Simulation summary

PET-OMat-S (machine-learned potential) gives Bi₂Ag₂CaBa (#12) a volume per atom of 31 Å³ per atom. r²SCAN+rVV10 gives SnLa₆P₄ (#63) a volume per atom of 30 Å³ per atom. DFT-PBEsol gives InCd₂LiTe₄ (#121) a volume per atom of 33 Å³ per atom. r²SCANh predicts that VSc₁₈Y₈N₂₇ (#12) has a volume per atom of 12 Å³ per atom. DFT (r2SCAN) predicts that In₃Ru₂NiSc₃ (#189) has a volume per atom of 18 Å³ per atom. DFT (r2SCAN) gives MnPbZnMgO₆ (#146) a volume per atom of 11 Å³ per atom. DFT (r2SCAN) gives RbBe4As3 (P4/mmm) a volume per atom of 18 Å³ per atom. r²SCAN+U+rVV10 gives Cr₂K₃Br₉ (#176) a volume per atom of 30 Å³ per atom. DFT (r2SCAN) gives AlNiSb (#216) a volume per atom of 17 Å³ per atom. hybrid DFT (HSE06) gives AlCuAg (#69) a volume per atom of 16 Å³ per atom. hybrid DFT (HSE06) gives Hf3TiO8 (I-42m) a volume per atom of 11 Å³ per atom. DFT (r2SCAN) predicts that SnNaKS₃ (#62) has a volume per atom of 28 Å³ per atom. DFT (r2SCAN) predicts that ZnCm₆Si₂S₁₄ (#143) has a volume per atom of 22 Å³ per atom. DFT (r2SCAN) gives GaMn₂Ti (#225) (remark: doubtful) a volume per atom of 14 Å³ per atom. DFT (r2SCAN) gives GaV₂Nb (#225) a volume per atom of 15 Å³ per atom. r²SCAN+rVV10 gives alpha-Tl₂TeO₃ a volume per atom of 20 Å³ per atom. Measurements on it find a volume of 20.17 Å³/atom (298 K, diffraction). DFT-PBEsol gives Zr₈GeSi₇ (#6) a volume per atom of 17 Å³ per atom. vdW-DF3-opt2 gives C15 Al₂Ca a volume per atom of 21 Å³ per atom. Experiment gives Al2Ca (Fd-3m) a volume of 21.49 Å³/atom (diffraction). DFT (r2SCAN) predicts that Pd₂Y₂Ca (#127) has a volume per atom of 24 Å³ per atom. PET-OMat-S (machine-learned potential) gives Pb3Cd2S5 (I4/mmm) a volume per atom of 25 Å³ per atom. DFT-PBEsol predicts that AgCsAl₂O₄ (#187) has a volume per atom of 13 Å³ per atom. DFT (r2SCAN) gives ZnHg₅Se₅Te (#25) a volume per atom of 29 Å³ per atom. DFT (r2SCAN) predicts that Zr6FeSe2 (P-62m) has a volume per atom of 19 Å³ per atom. DFT (r2SCAN) gives Lu2RuAl3 (P63/mmc) a volume per atom of 18 Å³ per atom.